r2SCAN-L run on PtPd2 (Cmcm), -1.5% uniaxial strain along [001] finished: density of states within about 0.2 eV of the Fermi energy = 1.991 states/eV per atom, strain energy E_s = 0.509 meV per atom, σ (uniaxial, tension positive) = -1.031 GPa
HSE06 run on ZrCoP (Pnma) finished: calculated E_g = 0.0 eV
G0W0@r2SCAN (with r2SCAN's spin-orbit coupling added) run on Sb₂OSe₂ (C2/m) finished: calculated spin-orbit-corrected G0W0 minimum direct gap = 1.43 eV, lowest direct bandgap relative to the fundamental bandgap (one-shot GW with spin-orbit interaction) = 0.04 eV
PBEsol run on ZrVTe₄, Br replacing Te (Br_Te) (next to 1 V and 2 Zr) in a sheet, 1 in 24 (remark: doubtful) finished: M_tot per cell = 8.684 μB
SevenNet-0+D3(BJ) (machine-learned potential) run on orthorhombic Sb₂Se₃, -1% biaxial strain in the (010) plane finished: atomic volume = 26 Å^3/atom; vs expt.: unstrained Sb2Se3 (Pnma): volume 27.09 Å³/atom (diffraction)
PBEsol+DMFT run on Ta₃PdZn₂ (P4/mmm) finished: largest persistent d-electron local moment in the paramagnet = 0.016 μB, max. instantaneous d moment = 0.849 μB, effective mass enhancement = 1.007
rigid-ion Morse (force field) run on BaSrAl₄O₈ (P3̄1m) finished: elastic stiffness constant C44 = 47.27 GPa, ν_VRH = 0.298, longitudinal acoustic velocity (polycrystalline average) = 6.140 km s⁻¹, polycrystalline transverse sound velocity = 3.296 km s⁻¹, Debye temperature from elastic constants = 465.6 K
r²SCAN run on K₂Pd₃Ag (R3̄m) finished: DOS at the Fermi level = 0.31 per eV per atom
PBEsol run on Pb₃Bi₂S₆ (P1̄), neutral S monovacancy (VS) (site 7 of 7), 44-atom cell, from the pure elements finished: E_form = 1.8 eV
r²SCAN run on Pd₃PtAs₈ (R3̄) (remark: metallic, and in good metals electrons carry most of the heat) finished: bulk modulus divided by modulus of rigidity = 1.75, longitudinal sound velocity = 5.19 km s⁻¹, v_t = 2.96 km s⁻¹, Debye sound velocity v_D = 3.29 km s⁻¹, T_Debye = 372 K, minimum lattice thermal conductivity = 0.89 W/m-K
HSE06 run on Ba₃CuSb₂O₉ (Cmc2₁) finished: calculated lowest direct bandgap = 2.21 eV, calculated band-gap energy (incl. SOC) = 2.21 eV
HLE17 run on Pb2MnI6 (P-31m) (remark: doubtful) finished: effective mass of electrons = 8.39 mₑ
r²SCAN run on Fe₂Al₃Si₃ (P2₁/c) finished: rms vibrational amplitude of Fe in the a direction at 298 K = 0.055 Å, √⟨u_b²⟩ of Fe at 298 K = 0.061 Å, root-mean-square displacement of iron along the c axis at 298 K = 0.053 Å, rms vibrational amplitude of Al in the a direction at 298 K = 0.080 Å, √⟨u_b²⟩ of Al at 298 K = 0.084 Å, root-mean-square displacement of aluminum along the c axis at 298 K = 0.086 Å
r²SCAN run on Hf6PtZn5 (Immm) finished: Re(ε) at 633 nm = 0.55, imaginary part of the dielectric function at 633 nm = 22
r²SCAN run on Y₄InSe₃ (I4/mmm) finished: density of states within about 0.4 eV of the Fermi energy = 0.298 states/eV per atom
r2SCAN+rVV10 run on FeIn2S4 (I-42m) finished: formation enthalpy = -0.7 eV atom⁻¹
r²SCAN run on CrAu₁₄Zn (Amm2) finished: absolute value of the spin moment μ_S at the Cr site (SOC included) = 3.81 μB, total spin moment (SOC included) = 4.41 μB per formula unit
r2SCAN with HSE06 band edges run on Hf₂N₂Se (P6₃/mmc), Hf self-interstitial (Hfᵢ) (remark: further charges may be stable) finished: 300 K emission peak width (FWHM) for capture of a CBM electron by the +4 charge state = 0.35 eV
r²SCAN run on CaMg₆Zn₂ (P4/mmm) finished: Bader volume averaged over Ca sites = 16.2 Å^3, Bader volume averaged over Mg sites = 17.6 Å^3, Bader volume averaged over Zn sites = 40.2 Å^3
HSE06 run on MgGa2O4 (P21/c) finished: calculated E_g = 4.5 eV
r2SCAN+rVV10 run on Cs₄BiSbCl₁₂ (I4₁/amd) finished: averaged Cs self-IFC = 26 N/m, averaged Bi self-IFC = 154 N/m, averaged Sb self-IFC = 323 N/m, averaged Cl self-IFC = 63 N/m
r²SCAN run on Ba6RhPtAu (P-31c) finished: atomic volume = 44 Å^3/atom
HSE06 run on L12 Ni3Fe (Pm-3m), Ti substituting for Fe, 25% Ti finished: density of states within about 0.4 eV of the Fermi energy = 0.340 states/eV per atom, spin polarization near E_F = -12.37 %, M_tot per cell = 19.52 μB, largest local magnetic moment (spin contribution) = 3.545 μB
PBEsol run on Bi2AlS4I (C2/m), +2% biaxial strain in the (001) plane finished: calculated E_g^dir = 1.668 eV
r2SCAN+rVV10 run on C₁₂H₁₇Cl₃N₂Pd (P1̄) finished: calculated E_g = 2.8 eV
PBEsol run on GdMn₂Si₂ (I4/mmm), -0.8% biaxial strain in the (001) plane finished: density of states within about 0.2 eV of the Fermi energy = 0.536 states/eV per atom, spin polarization near E_F = 1.58 %, largest local magnetic moment (spin contribution) = 6.765 μB, strain energy E_s = 1.558 meV per atom, mean in-plane normal stress in the tension-positive convention = -2.028 GPa
r2SCAN+U shifted to the HSE06 gap run on Na₃LiNiTeO₆ (C2) finished: long-wavelength refractive index = 1.77, ε_inf = 3.15, RI at 589 nm = 1.80, optical birefringence (λ → ∞) = 0.042, double refraction for 589 nm light = 0.046, Abbe number V_d = 38
r2SCAN+rVV10 run on BaTe5 (Cmmm) finished: Bader volume averaged over Ba sites = 29.3 Å^3, Bader volume averaged over Te sites = 34.2 Å^3
r2SCAN+U shifted to the HSE06 gap run on CsRb2V3F12 (P-1) finished: direct absorption edge (α = 1 μm⁻¹) = 3.34 eV, calculated energy difference ΔE (absorption onset minus band gap) = 0.01 eV, direct absorption edge (α = 10 μm⁻¹) = 6.82 eV, 589 nm absorption coefficient due to k-conserving transitions = 0.00 per μm, ideal solar cell efficiency η (thickness L = 0.5 μm, direct absorption) = 1.5 %
r2SCAN+U run on KCuNiF6 (Ima2) finished: magnetic moment per atom = 0.0 μB per atom
r2SCAN with spin–orbit coupling run on ScRh₃C (Pm3̄m), free carriers (electrons) (remark: The undoped crystal's own electrons and holes change the coefficient by 10 μV/K or more up to 10²¹ per cm³ at 300 K, up to 10²¹ at 600 K and up to 10²¹ at 900 K, and the second set's often at heavier doping and lower temperature too. Those values, of which some even have their sign reversed, hang on the overlap, and on giving electrons and holes the same relaxation time. r2SCAN can close a real gap. HSE06 gives these bands no gap) finished: maximum power factor divided by relaxation time at room temperature = 4.2 ×10¹⁰ W/(m K² s), maximum power factor divided by relaxation time at 600 K = 14 ×10¹⁰ W/(m K² s), maximum power factor divided by relaxation time at 900 K = 16 ×10¹⁰ W/(m K² s)
vdW-DF3-opt2 run on tetragonal U₃Si finished: formation enthalpy = -0.2 eV atom⁻¹; vs expt.: formation enthalpy -100 kJ/mol, or -0.27 eV/atom (fluorine bomb calorimetry)